Calculated properties

compound; space group; system; method; remark; ω_max(Γ) [cm^-1]; experimental value
K2NiF4-type Rb2MgF4; I4/mmm; +2% uniaxial strain along [100]; hybrid DFT (HSE06); without LO-TO splitting; 426; -
HfMoO4; C2/m; -; r2SCAN+U; without LO-TO splitting; 795; -
Li2SiO3 (dilithium metasilicate); Cmc21; +2.4% uniaxial strain along [010]; DFT-PBEsol; without LO-TO splitting; 1005; -
Ba2(NO3)(OH)3; P-62m; -; DFT (r2SCAN); without LO-TO splitting; 3775; -
YNbO4 (yttrium orthoniobate); P2/c; -; DFT (r2SCAN); without LO-TO splitting; 805; YNbO4 (M fergusonite (monoclinic), C2/c): highest zone-centre phonon = 832 cm⁻¹ (Raman-active modes only, Raman spectroscopy)
Cd2Be2S3Se; Amm2; at 2.5 GPa; DFT-PBEsol; without LO-TO splitting; 553; -
TiNbRu3Al; Amm2; -; MACE-MPA-0 (machine-learned potential); without LO-TO splitting; 311; -
WC-type molybdenum monophosphide; -; +0.8% uniaxial strain along [1-100]; DFT-PBEsol; without LO-TO splitting; 411; unstrained MoP (P-6m2): highest zone-centre phonon = 409 cm⁻¹ (single crystal, Raman at room temperature)
TiZrSSe3; P3m1; -; r2SCAN+rVV10; without LO-TO splitting; 336; -
BaSrCdBr6; Imm2; -; DFT (r2SCAN); without LO-TO splitting; 150; -
SnBiF5; C2/c; -; DFT-PBEsol; without LO-TO splitting; 485; -
Mn2CoAl; F-43m; +1.5% biaxial strain in the (110) plane; DFT-PBEsol; "doubtful; without LO-TO splitting"; 379; -